{"formula": "La₃NiIr", "sg": "C2/m", "xc": "r²SCAN", "Vzz(Ni) [×10²¹ V/m²]": -4.70, "EFG asymmetry parameter η at the Ni site": 0.93, "Ni NQCC (absolute value) [MHz]": 18.4, "frequency of the uppermost Ni NQR line [MHz]": 10.4}
{"formula": "Sc₂S₂Se", "sg": "R3̄m", "xc": "r²SCAN+D3(BJ)", "C13 [GPa]": 13.31, "C33 [GPa]": 48.49, "C44 [GPa]": 9.87, "Poisson's ratio from the Hill-averaged bulk and shear moduli": 0.264}
{"formula": "Ge₇Si₄C₃", "sg": "R3m", "xc": "PBEsol", "V/N [Å³/atom]": 17}
{"formula": "ordered Mg₀.₅Cd₀.₅Se", "sg": "Pmc2₁", "case": "T = 300 K", "xc": "r²SCAN+rVV10", "phonon thermal conductivity along the a axis [W/m-K]": 6.0, "lattice thermal conductivity κl in the b direction [W/m-K]": 4.7, "κph ∥ c [W/m-K]": 5.0}
{"formula": "TiMnSb", "sg": "P4/nmm", "xc": "r²SCAN", "frequency of the lowest Γ-point optical mode (negative values denote imaginary frequencies) [cm-1]": 107.8}
{"formula": "BaGa₄Sb₂O₁₂", "sg": "I4/m", "case": "T = 300 K", "xc": "r²SCAN", "median free path of the heat carriers [nm]": 38, "median group speed of heat-conducting phonon modes [km s⁻¹]": 3.1, "median τ of heat-carrying phonons [ps]": 14}
{"formula": "ordered Hf₀.₇₅Ti₀.₂₅O₂", "sg": "P1̄", "case": "holes in the valence band", "xc": "r²SCAN with spin–orbit coupling", "Seebeck coefficient at 900 K and a carrier concentration of 1e+18 cm⁻³ [μV/K]": 794, "Seebeck coefficient at 900 K and a carrier concentration of 1e+19 cm⁻³ [μV/K]": 596, "Seebeck coefficient at 900 K and a carrier concentration of 1e+20 cm⁻³ [μV/K]": 398, "Seebeck coefficient at 900 K and a carrier concentration of 1e+21 cm⁻³ [μV/K]": 201}
{"formula": "SnPbAuI7", "sg": "P1", "xc": "r²SCAN", "crystal density [g/cm3]": 5.747, "average distance from each atom to its closest neighbor [Å]": 2.881, "a-axis length [Å]": 4.656, "length of lattice vector b [Å]": 7.613, "c [Å]": 12.42, "Pb–neighbour distance averaged over the 8 closest atoms [Å]": 3.447}
{"formula": "Sm₂SCl₄", "sg": "C2/c", "xc": "r²SCAN shifted to the HSE06 gap", "remark": "4f levels left out", "direct absorption onset at α = 1 μm⁻¹ [eV]": 4.67, "calculated onset energy in excess of the band gap Eg [eV]": 0.08, "direct absorption onset at α = 10 μm⁻¹ [eV]": 4.78, "direct absorption coefficient at 589 nm [per μm]": 0.00, "limiting efficiency of a 0.5-micrometre-thick solar cell based on the direct absorption spectrum [%]": 0.0}
{"formula": "MoCrIr₆", "sg": "P4/mmm", "xc": "r²SCAN", "Fermi-level density of states [per eV per atom]": 0.59}
{"formula": "SrBiO₂Cl", "sg": "Cmcm", "case": "holes in the valence band", "xc": "HSE06 with spin–orbit coupling", "Seebeck coefficient at 300 K and a carrier concentration of 1e+18 cm⁻³ [μV/K]": 686, "Seebeck coefficient at 300 K and a carrier concentration of 1e+19 cm⁻³ [μV/K]": 488, "Seebeck coefficient at 300 K and a carrier concentration of 1e+20 cm⁻³ [μV/K]": 289, "Seebeck coefficient at 300 K and a carrier concentration of 1e+21 cm⁻³ [μV/K]": 92}
{"formula": "Li₈NbO₆", "sg": "P1̄", "xc": "r²SCAN", "isochoric specific heat capacity (298 K) [J/g·K]": 1.10}
{"formula": "AgZnAsO4", "sg": "I-4", "xc": "r²SCAN", "pressure coefficient of the band gap dE_g/dP [meV/GPa]": -11.9, "calculated change in band gap per unit volumetric strain [eV]": 0.47, "calculated volume deformation potential of the minimum direct band gap [eV]": -0.66, "bulk modulus B [GPa]": 39.4}
{"formula": "BaSrAu", "sg": "I4mm", "xc": "r²SCAN+rVV10", "Vzz(Ba) [×10²¹ V/m²]": -3.15, "EFG asymmetry parameter η at the Ba site": 0.00, "Ba NQCC (absolute value) [MHz]": 18.0, "frequency of the uppermost Ba NQR line [MHz]": 8.98, "Vzz(Sr) [×10²¹ V/m²]": 1.60, "EFG asymmetry parameter η at the Sr site": 0.00}
{"formula": "C₈H₁₉ClGaN", "sg": "P1̄", "xc": "r²SCAN+rVV10", "formation enthalpy [eV per atom]": -0.2}
{"formula": "CaFe2O4-type BaDy₂S₄(100) slab", "case": "terminated by Ba over S, from the bulk band edges", "xc": "r²SCAN+rVV10", "remark": "4f levels left out", "surface electron affinity [eV]": 2.5}
{"formula": "monoclinic Cu₂GeS₃", "sg": "Cc", "xc": "HSE06", "calculated min. direct gap [eV]": 1.243, "experimental value": "band gap 1.59 eV (exciton photoluminescence)"}
{"formula": "LiPbP₃O₉", "sg": "P1̄", "xc": "r²SCAN", "11 component of the elastic stiffness tensor in Voigt notation [GPa]": 159, "12 component of the elastic stiffness tensor in Voigt notation [GPa]": 33.9, "13 component of the elastic stiffness tensor in Voigt notation [GPa]": 28.6, "22 component of the elastic stiffness tensor in Voigt notation [GPa]": 96.7, "23 component of the elastic stiffness tensor in Voigt notation [GPa]": 19.6, "33 component of the elastic stiffness tensor in Voigt notation [GPa]": 66.0}
{"formula": "Sr₃Al₂O₆", "sg": "I4/mmm", "xc": "r²SCAN", "remark": "or more", "hole effective mass in the heaviest direction [m_e]": 50}
{"formula": "Mg₂ZnO₃", "sg": "Cmc2₁", "xc": "r²SCAN", "largest component of the Pockels tensor [pm/V]": 3.18, "maximum n³r [pm/V]": 18.5, "highest n³r normalized by the relative permittivity in the field direction [pm/V]": 2.53}
{"formula": "NpH3", "sg": "P-3m1", "xc": "PBEsol", "calculated band gap Eg [eV]": 0.0}
{"formula": "Pm-3m ErMg(100) on Ia-3d Y3Al5O12(100)", "xc": "r²SCAN+rVV10 with HSE06 band edges", "remark": "this method failed a lab check: a barrier's change between two metals on one substrate; 4f levels left out", "electron barrier height [eV]": 1.07, "hole barrier height [eV]": 5.17}
{"formula": "Rh2In2Sn", "sg": "P-3m1", "xc": "r²SCAN", "V/N [Å³/atom]": 19}
{"formula": "Ba4PdP2", "sg": "I-42d", "case": "at 300 K", "xc": "r²SCAN+rVV10", "cubic anharmonic force as a percentage of the harmonic force at classical thermal displacements": 20, "four-phonon percentage of the total scattering rate of heat-carrying phonons": 9, "off-diagonal contribution to lattice thermal conductivity in percent": 12}
{"formula": "OsOF₃", "sg": "P2₁2₁2₁", "xc": "r²SCAN", "V/N [Å³/atom]": 12}
{"formula": "C₂₂H₂₄N₂NiO₈", "sg": "P1̄", "xc": "r²SCAN+rVV10", "45 component of the elastic stiffness tensor in Voigt notation [GPa]": -13.0, "46 component of the elastic stiffness tensor in Voigt notation [GPa]": 6.0, "56 component of the elastic stiffness tensor in Voigt notation [GPa]": -13.9}
{"formula": "NaAgS", "sg": "Cmme", "xc": "r²SCAN", "conduction-band effective mass [m_e]": 0.44}
{"formula": "Ti", "sg": "P6/mmm", "xc": "r²SCAN", "αV/3 at 100 K [10⁻⁶/K]": 6.1, "αV/3 at 200 K [10⁻⁶/K]": 9.2, "αV/3 at 300 K [10⁻⁶/K]": 10.1, "αV/3 at 400 K [10⁻⁶/K]": 10.4, "αV/3 at 500 K [10⁻⁶/K]": 10.5, "αV/3 at 700 K [10⁻⁶/K]": 10.6, "experimental value": "linear thermal expansion coefficient 8.36 10⁻⁶/K (polycrystal, 300 K, X-ray diffraction)"}
{"formula": "MgV2Te4", "sg": "C2/m", "xc": "SevenNet-l3i5 (machine-learned potential)", "shear modulus (VRH average) [GPa]": 19.04, "VRH-averaged elastic modulus E [GPa]": 49.11, "Poisson's ratio from the Hill-averaged bulk and shear moduli": 0.289, "polycrystalline longitudinal sound velocity [km s⁻¹]": 3.304, "isotropic aggregate VS [km s⁻¹]": 1.799, "ΘD (elastic) [K]": 202.5}
{"formula": "SiO₂", "sg": "Ibam", "xc": "r²SCAN", "n(Si 3p) per atom summed over filled states": 0.9, "mean energy of the filled silicon 3p states measured from the valence band edge [eV]": -4.63, "n(O 2p) per atom summed over filled states": 5.2, "mean energy of the filled oxygen 2p states measured from the valence band edge [eV]": -2.76}
{"formula": "Fe3C-type Pt₃Si", "case": "holes in the valence band", "xc": "r²SCAN with spin–orbit coupling", "remark": "The undoped crystal's own electrons and holes change the coefficient by 10 μV/K or more up to 10²¹ per cm³ at 300 K, up to 10²¹ at 600 K and up to 10²¹ at 900 K, and the second set's often at heavier doping and lower temperature too. Those values hang on the overlap, and on giving electrons and holes the same relaxation time", "maximum PF/τ at 300 K [×10¹⁰ W/(m K² s)]": 3.1, "maximum PF/τ at 600 K [×10¹⁰ W/(m K² s)]": 5.5, "maximum PF/τ at 900 K [×10¹⁰ W/(m K² s)]": 4.2}
{"formula": "Co₂Ni₂Ga₃Hg", "sg": "Fmmm", "xc": "r²SCAN", "calculated band gap Eg [eV]": 0.0}